cubic ordered Rb₀.₂₅K₀.₇₅H (Pm-3m, cubic) by DFT-HSE06 → theoretical energy gap 4.14 eV
monoclinic SiF₄ (C2/c, monoclinic) by r2SCANh → theoretical energy gap 10.02 eV
AgScTe2 (I-42d) by HSEsol → theoretical energy gap 2.14 eV
monoclinic BiAuO₂ (C2/c, monoclinic) by DFT-HSE06 → theoretical energy gap 2.28 eV
orthorhombic Mg₁₄CdZnO₁₆ (Pmmm, orthorhombic) by GW (G0W0@r2SCAN) → theoretical energy gap 5.07 eV
rhombohedral As₂Te₃ by GW (G0W0@HSE06) → theoretical energy gap 0.40 eV; vs measured: As2Te3 (amorphous): optical gap 0.83 eV (298 K, from (αħω)^1/2 extrapolation)
monoclinic MgCu₂In₂S₅ (Cm, monoclinic), (010)-plane biaxial strain: +4.5% by DFT-HSE06 → theoretical energy gap 0.99 eV
Fe2Si (P-3m1), +0.75% shear strain between [0001] and [11-20] by DFT-HSE06 → theoretical energy gap 0.00 eV
FeTiO3F (P41) by r2SCAN+U → theoretical energy gap 2.57 eV
trigonal ordered Sn₀.₅Si₀.₅O₂ (P312, trigonal), P312 configuration, 12% heteroatomic pairs by mTASK → theoretical energy gap 4.14 eV
SrCaMgSi2O7 (P21) by DFT-HSE06 → theoretical energy gap 6.31 eV
triclinic AsTeSe₂ (P1, triclinic) by DD-RSH-CAM with spin-orbit coupling → theoretical energy gap 3.46 eV
tetragonal Zn₂AsI (I-42d, tetragonal) by DFT-r2SCAN → theoretical energy gap 1.81 eV
tetragonal CaCrMnP₂ (I-4m2, tetragonal) by r2SCAN+SOC → theoretical energy gap 0.00 eV
monoclinic SnTe₃ (P2₁/m, monoclinic) by DFT-HSE06 → theoretical energy gap 0.00 eV
Ag2GaS3 (Cc) by DFT-r2SCAN → theoretical energy gap 0.00 eV
orthorhombic LaInO₃ (Pnma, orthorhombic) by DFT-HSE06 → theoretical energy gap 4.34 eV
orthorhombic BaLa₂Zn₂ (Cmmm, orthorhombic) by HSE12s → theoretical energy gap 0.00 eV
tetragonal CaSc₂Au₃ (P4/mmm, tetragonal) by DFT-HSE06 → theoretical energy gap 0.00 eV
tetragonal Ba₂In₂O₅ (P4/mmm, tetragonal) by DFT-HSE06 → theoretical energy gap 1.45 eV; vs measured: Ba2In2O5 (Ima2): optical gap 2.94 eV (at an unstated temperature, by diffuse reflectance spectroscopy, on a polycrystal)
tetragonal CoPt₂Pd₂ (I4/mmm, tetragonal), pressurized to 15 GPa by v2-sregTM → theoretical energy gap 0.00 eV
monoclinic K₂UZr₂Se₆ (C2/m, monoclinic) by DFT-HSE06 → theoretical energy gap 0.00 eV
orthorhombic ordered CaS₀.₂₅Se₀.₇₅ (Cmmm, orthorhombic) by DFT-HSE06 → theoretical energy gap 3.07 eV
tetragonal CSe₂ (P4₂/mnm, tetragonal) by GW (G0W0@r2SCAN) → theoretical energy gap 4.47 eV